ZB gallium arsenide by PET-OMAD-S (machine-learned potential) (remark: without LO-TO splitting) -> maximum zone-center phonon frequency (no LO-TO splitting) 256 cm⁻¹; vs lab value: highest zone-centre phonon = 269.1 cm⁻¹ (polycrystal, 295 K, micro-Raman)